Crystal; Symmetry; Case; Functional; Remark; Result; measured
InCrSeF2; P4/mmm; -; r²SCAN; -; "In 5s electron count per atom (filled states) 1.5; DOS-weighted average of E − E_F over occupied In 5s states -4.48 eV; In 5p electron count per atom (filled states) 0.9; DOS-weighted average of E − E_F over occupied In 5p states -4.08 eV; Cr 3d electron count per atom (filled states) 4.3; DOS-weighted average of E − E_F over occupied Cr 3d states -2.70 eV"; -
MoAl₅; R3̄c; -; PET-OMAD-S (machine-learned potential); -; E_form -0.23 eV/atom; -
Ba₅SrO₆; C2/m; V(O), on the 8j site with fractional coordinates 0.24, 0.34, 0.74; r²SCAN with HSE06 band edges; further charges may be stable; "zero-phonon line for hole capture in charge state +1 2.49 eV; E_rel (h⁺ capture at q = +1) 0.70 eV; avg. phonon energy (h⁺ capture at q = +1) 39 meV; HR factor S, lower limit (h⁺ capture, charge state +1) 18.0; classical hole capture barrier (q = +1) 1.14 eV; luminescence band maximum for radiative capture of a hole by the defect with charge +1 1.79 eV"; -
elpasolite Cs2NaScF6; Fm-3m; -; r²SCAN; The zero-point shift is larger than 1.5 eV, far beyond any that we have tested, so it's doubtful; "temperature derivative of the conduction band minimum energy at room temperature without thermal expansion -1.73 meV/K; zero-point renormalization of the conduction band minimum at fixed lattice parameters -851 meV; phonon-induced CBM shift at room temperature in a fixed cell -1131 meV"; -
Cs₃LiNp₃Se₈; R3̄m; -; r²SCAN+rVV10; -; "size of the Li NMR quadrupolar coupling C_Q 0.023 MHz; highest-frequency Li NQR line 0.012 MHz"; -
BaB₂S₄; Cc; neutral V(S), lattice site 4a (0.48 0.14 0.4), μ_S at the S-rich limit; r²SCAN; -; "defect formation energy without geometry optimisation 4.37 eV; net moment change 0.0 Bohr magnetons"; -
orthorhombic perovskite SrHfO₃; Pnma; -; r²SCAN shifted to the HSE06 gap; -; "direct absorption onset at α = 1 μm⁻¹ 5.95 eV; calculated E_onset − E_g 0.10 eV; direct absorption onset at α = 10 μm⁻¹ 6.31 eV; α_dir(589 nm) 0.00 per μm; photovoltaic efficiency limit of a 0.5 μm film from direct optical transitions 0.0 %"; -
Ca2Nb2O7; P21; (10-1) surface, ending in O over O and Ca, from the bulk band edges; r²SCAN; -; CBM depth below vacuum 3.31 eV; -
Ba₂Ag₂Au₄Al; I4/mmm; -; r²SCAN; -; "nearest-neighbour bond length d(Au–Al) 2.60 Å; nearest-neighbour bond length d(Ag–Al) 2.79 Å; nearest-neighbour bond length d(Ba–Au) 3.33 Å"; -
SrCa₂Zr₃N₆; C2/m; -; HSE03; -; calculated VBM–CBM gap 1.16 eV; -
Ni₂MnAl; P4/mmm; -; r²SCAN; -; "Ni 3d electron count per atom (filled states) 8.8; DOS-weighted average of E − E_F over occupied Ni 3d states -2.61 eV; Mn 3d electron count per atom (filled states) 5.6; DOS-weighted average of E − E_F over occupied Mn 3d states -3.15 eV; Al 3p electron count per atom (filled states) 2.6; DOS-weighted average of E − E_F over occupied Al 3p states -4.29 eV"; -
hexagonal InGaO₃; P6₃/mmc; Mg(Ga), defect formation energy minimized over growth conditions; r²SCAN with HSE06 band edges; -; midgap formation energy 1.44 eV; -
Cu₂GeSe₃; Cc; Se(Ge); r²SCAN with HSE06 band edges; further charges may be stable; "number of singly occupied orbitals in the 0 charge state 0.00; number of singly occupied orbitals in the -1 charge state 1; number of singly occupied orbitals in the -2 charge state 0.00"; -
AgCuAl₂Te₄; I4̄; -; r²SCAN and r²SCAN+rVV10; signs depend on the cell's orientation; "electro-optic tensor element r41 3.03 pm/V; electro-optic tensor element r63 2.78 pm/V; electro-optic tensor element r51 -0.50 pm/V; electro-optic tensor element r13 -0.50 pm/V"; -
Gd₅Si₃; P6₃/mcm; -; vdW-DF3-opt2; -; volume 25.0 Å³ per atom; volume 25.19 Å³/atom (diffraction)
SbAsO₄; P2₁/m; conduction electrons; HSE06 with spin–orbit coupling; -; "thermopower S with 1e+18 carriers/cm³ at room temperature -606 μV/K; thermopower S with 1e+19 carriers/cm³ at room temperature -409 μV/K; thermopower S with 1e+20 carriers/cm³ at room temperature -223 μV/K; thermopower S with 1e+21 carriers/cm³ at room temperature -83 μV/K"; -
Lu₂Cu₃Zn₈Al₆; R3̄m; -; phonons alone in r²SCAN, at 300 K; -; mean free path of conduction electrons at room temperature with the r2SCAN meta-GGA 17.3 nm; -
MoAs2; P63/mmc; on the lattice of CrAs2; MACE-MPA-0 (machine-learned potential); doubtful: it relaxed to a cell whose proportions differ from the given one's by over 8%; lowest zone-center optical phonon frequency (negative if imaginary) -35.07 1/cm; -
VMoSiGe; Pmm2; -; PET-OMAD-S (machine-learned potential); -; lowest zone-center optical phonon frequency (negative if imaginary) 80.46 1/cm; -
CaCo4O8; C2/m; -; r²SCAN+U; -; E_form -1.40 eV/atom; -
HfO₂; P2₁/c; vacancy-mediated Y diffusion on the Hf sublattice, monoclinic, 5- charge state; HSE06; The guest and the vacancy have formal charges of one sign, so they may repel, and be kept together only by the definition; "migration energy along [0 0 1] 2.67 eV; highest solute-jump saddle-point energy E_sp 2.37 eV"; -
La2MgCoAl; P4/mmm; -; r²SCAN; -; "bare plasma frequency ω_pl 3.42 eV; root-mean-square Fermi velocity 3.85 ×10⁵ m/s; product of resistivity and mean free path 18.2 ×10⁻¹⁶ Ω m²; lowest plasma frequency ω_p 3.38 eV; largest principal plasma frequency 3.49 eV; resistivity–mean free path product along the best axis 16.2 ×10⁻¹⁶ Ω m²"; -
C₇H₆N₄Zn; C2/c; -; r²SCAN+rVV10; -; E_form -0.01 eV/atom; -
In₇AsSb₆; R3m; neutral V(Sb) (site 4 of 6), 42-atom supercell; HSE06; -; DOS within ~0.4 eV of E_F 0.091 states/eV per atom; -
Al₂SbAs; P4̄m2; V(Al); HSE06; further charges may be stable; full width at half maximum of the emission band at room temperature for electron capture at charge 0 0.36 eV; -
MgNi₂Si; P6₃/mmc; -; r²SCAN; -; "EFG V_zz (Mg) -1.07 ×10²¹ V/m²; EFG asymmetry (Mg) 0.00; size of the Mg NMR quadrupolar coupling C_Q 5.14 MHz; highest-frequency Mg NQR line 1.54 MHz; EFG V_zz (Ni) -1.38 ×10²¹ V/m²; EFG asymmetry (Ni) 0.00"; -
Sc3Ru2Au; P4/mmm; -; LDA; doubtful: it includes the strain energy of another functional's geometry; E_form -0.69 eV/atom; -
Y₃RhAl₃Sn₂; P6̄2m; -; r²SCAN; -; "reflectance (λ = 450 nm) 51 %; reflectance (λ = 550 nm) 49 %; reflectance (λ = 633 nm) 51 %; reflectance (λ = 650 nm) 50 %"; -
Sn₃Ge₂Si₃; P3m1; -; mBEEF; -; calculated VBM–CBM gap 0.00 eV; -
TlIn(SeO₄)₂; C2/m; -; r²SCAN; -; volume 16.6 Å³ per atom; -
La₃Rh₄Al₇; C2/m; -; r²SCAN; -; "reflectance (λ = 450 nm) 52 %; reflectance (λ = 550 nm) 58 %; reflectance (λ = 633 nm) 61 %; reflectance (λ = 650 nm) 61 %"; -
Cu₂CdGeTe₂S₂; C2; In(Cd), defect formation energy minimized over growth conditions; r²SCAN with HSE06 band edges; -; midgap formation energy 0.32 eV; -